Simulation summary

Calculations on rhombohedral Ti5VFe4 in R-3m, no. 166 with DFT-r2SCAN yield a shear modulus of 99 GPa and a Young's modulus of 250 GPa.
With DFT-r2SCAN, we obtain for Sr2Cu3Ge5 in Ibam a shear modulus of 35 GPa and a Young's modulus of 90 GPa.
With DFT-r2SCAN, we obtain for monoclinic Li5YS4 in P2/m, no. 10 a shear modulus of 32 GPa and a Young's modulus of 79 GPa.
With DFT-r2SCAN, we obtain for tetragonal LaBi2O4I in P4/mmm, no. 123 a shear modulus of 35.2 GPa, a Young's modulus of 89.7 GPa, a Poisson ratio of 0.27, a density of 7.89 g/cm³, a hydrostatic bulk modulus of 60.4 GPa and a universal anisotropy index of 1.3.
Calculations on monoclinic ZrGeF6 in P2/c, no. 13 with r2SCAN+rVV10 yield a shear modulus of 19.7 GPa, a Young's modulus of 51.4 GPa, a Poisson ratio of 0.31, a density of 4.43 g/cm³, a hydrostatic bulk modulus of 32.3 GPa and a universal anisotropy index of 10.
With DFT-r2SCAN, we obtain for Sc8Ru2In in Imm2 a shear modulus of 28.7 GPa, a Young's modulus of 76.9 GPa, a Poisson ratio of 0.34, a density of 4.78 g/cm³, a hydrostatic bulk modulus of 81.0 GPa and a universal anisotropy index of 0.73.
Calculations on orthorhombic Pd5CuSn2 in Pbam, no. 55 with DFT-r2SCAN yield a shear modulus of 47.6 GPa, a Young's modulus of 130 GPa, a Poisson ratio of 0.36, a density of 11 g/cm³, a hydrostatic bulk modulus of 160 GPa and a universal anisotropy index of 0.49.
Calculations on tetragonal HoNi4Zn8 in I4/mmm, no. 139 with DFT-r2SCAN yield a shear modulus of 53 GPa and a Young's modulus of 140 GPa.
With DFT-r2SCAN, we obtain for tetragonal CaMg4Cu2 in P4_2/mnm, no. 136 a shear modulus of 22 GPa and a Young's modulus of 58 GPa.
With DFT-r2SCAN, we obtain for orthorhombic NaGeB3O7 in Pna2_1, no. 33 a shear modulus of 20 GPa and a Young's modulus of 40 GPa.
With DFT-r2SCAN, we obtain for orthorhombic Nb3Cl7 in Cmce, no. 64 a shear modulus of 16.9 GPa, a Young's modulus of 39.8 GPa, a Poisson ratio of 0.18, a density of 3.68 g/cm³, a hydrostatic bulk modulus of 18.2 GPa and a universal anisotropy index of 0.95. When it is measured, the density is 3.78 g/cm³.
Calculations on tetragonal MgMnCo2C in P4/mmm, no. 123 with DFT-r2SCAN yield a shear modulus of 88.8 GPa, a Young's modulus of 217 GPa, a Poisson ratio of 0.22, a density of 5.95 g/cm³, a hydrostatic bulk modulus of 131 GPa and a universal anisotropy index of 0.26.
With r2SCAN+rVV10, we obtain for tetragonal ZrInBi in P4/nmm, no. 129 a shear modulus of 37.0 GPa, a Young's modulus of 92.3 GPa, a Poisson ratio of 0.25, a density of 8.97 g/cm³, a hydrostatic bulk modulus of 60.5 GPa and a universal anisotropy index of 0.97.
With r2SCAN+rVV10, we obtain for tetragonal Cs2Ag2TiS4 in P4_2/mcm, no. 132 a shear modulus of 16.1 GPa, a Young's modulus of 41.0 GPa, a Poisson ratio of 0.27, a density of 4.46 g/cm³, a hydrostatic bulk modulus of 30.0 GPa and a universal anisotropy index of 0.22.
With r2SCAN+U, we obtain for tetragonal LaFeO4 in I4_1/amd, no. 141 a shear modulus of 28.2 GPa, a Young's modulus of 77.6 GPa, a Poisson ratio of 0.38, a density of 4.76 g/cm³, a hydrostatic bulk modulus of 97.6 GPa and a universal anisotropy index of 9.0.
Calculations on MgAs2 in I4122 with DFT-r2SCAN yield a shear modulus of 20 GPa and a Young's modulus of 53 GPa.
With DFT-r2SCAN, we obtain for tetragonal MgNi4P2 in P4_2/mnm, no. 136 a shear modulus of 64.1 GPa, a Young's modulus of 171 GPa, a Poisson ratio of 0.34, a density of 6.33 g/cm³, a hydrostatic bulk modulus of 175 GPa and a universal anisotropy index of 0.12.
Calculations on tetragonal TaB2 in I4_1/amd, no. 141 with DFT-r2SCAN yield a shear modulus of 209 GPa, a Young's modulus of 515 GPa, a Poisson ratio of 0.23, a density of 12.3 g/cm³, a hydrostatic bulk modulus of 320 GPa and a universal anisotropy index of 0.08. Measurements on TaB2 (AlB2 type, P6/mmm) find a density of 12.6 g/cm³ (X-ray). Measurements on TaB2 (AlB2-type hexagonal, P6/mmm) find a bulk modulus of 336.3 GPa (powder, equation of state from high-pressure X-ray diffraction). Measurements on TaB2 (P6/mmm) find a shear modulus of 228 GPa (powder) and a Young's modulus of 550 GPa.
Calculations on tetragonal La12ZrIn3 in P4/mmm, no. 123 with DFT-r2SCAN yield a shear modulus of 19.7 GPa, a Young's modulus of 49.9 GPa, a Poisson ratio of 0.27, a density of 6.65 g/cm³, a hydrostatic bulk modulus of 35.7 GPa and a universal anisotropy index of 0.26.
With DFT-r2SCAN, we obtain for ScIr2Zn in P4/mmm a shear modulus of 92.4 GPa, a Young's modulus of 240 GPa, a Poisson ratio of 0.30, a density of 13.7 g/cm³, a hydrostatic bulk modulus of 201 GPa and a universal anisotropy index of 0.17.
Calculations on orthorhombic CsGaCl4 in Pnma, no. 62 with r2SCAN+rVV10 yield a shear modulus of 4.2 GPa, a Young's modulus of 11.3 GPa, a Poisson ratio of 0.36, a density of 3.04 g/cm³, a hydrostatic bulk modulus of 13.3 GPa and a universal anisotropy index of 2.7.
Calculations on monoclinic Sb2OSeS in C2/m, no. 12 with r2SCAN+rVV10 yield a shear modulus of 20.5 GPa, a Young's modulus of 50.1 GPa, a Poisson ratio of 0.22, a density of 5.39 g/cm³, a hydrostatic bulk modulus of 26.8 GPa and a universal anisotropy index of 2.7.
With r2SCAN+rVV10, we obtain for monoclinic C3H3AgN2O3S in P2_1/c, no. 14 a shear modulus of 10.9 GPa, a Young's modulus of 29.7 GPa, a Poisson ratio of 0.36, a density of 3.08 g/cm³, a hydrostatic bulk modulus of 24.9 GPa and a universal anisotropy index of 7.9.
Calculations on triclinic C26H38CuN4O8 in P1, no. 1 with r2SCAN+rVV10 yield a shear modulus of 5.1 GPa, a Young's modulus of 13.7 GPa, a Poisson ratio of 0.34, a density of 1.46 g/cm³, a hydrostatic bulk modulus of 13.2 GPa and a universal anisotropy index of 1.9.
Calculations on triclinic Na3H5Se4O16 in P-1, no. 2 with DFT-r2SCAN yield a shear modulus of 15.4 GPa, a Young's modulus of 38.2 GPa, a Poisson ratio of 0.24, a density of 3.07 g/cm³, a hydrostatic bulk modulus of 23.5 GPa and a universal anisotropy index of 0.42.
Calculations on Sr2Zn3Ga4Al in P-4m2 with DFT-r2SCAN yield a shear modulus of 40.0 GPa, a Young's modulus of 98.2 GPa, a Poisson ratio of 0.23, a density of 5.54 g/cm³, a hydrostatic bulk modulus of 59.4 GPa and a universal anisotropy index of 0.41.
Calculations on Ba3Nb4O12 in Im-3m with r2SCAN+rVV10 yield a shear modulus of 116 GPa and a Young's modulus of 291 GPa.
With DFT-r2SCAN, we obtain for cubic YAgAuIn in F-43m, no. 216 a shear modulus of 26.6 GPa, a Young's modulus of 72.9 GPa, a Poisson ratio of 0.37, a density of 10.1 g/cm³, a hydrostatic bulk modulus of 94.6 GPa and a universal anisotropy index of 2.0.
Calculations on Mg4RhPdSi2 in P-6m2 with DFT-r2SCAN yield a shear modulus of 64.1 GPa, a Young's modulus of 157 GPa, a Poisson ratio of 0.23, a density of 4.47 g/cm³, a hydrostatic bulk modulus of 89.9 GPa and a universal anisotropy index of 0.27.
With r2SCAN+U, we obtain for tavorite LiNi(SO4)F a shear modulus of 34.9 GPa, a Young's modulus of 90.2 GPa, a Poisson ratio of 0.29, a density of 3.47 g/cm³, a hydrostatic bulk modulus of 69.5 GPa and a universal anisotropy index of 0.93.
Calculations on chalcopyrite AgGaSe2 in I-42d with r2SCAN+rVV10 yield a shear modulus of 15 GPa and a Young's modulus of 41 GPa.
Calculations on tetragonal ZnAlReO3N in P-4m2, no. 115 with DFT-r2SCAN yield a shear modulus of 103 GPa and a Young's modulus of 269 GPa.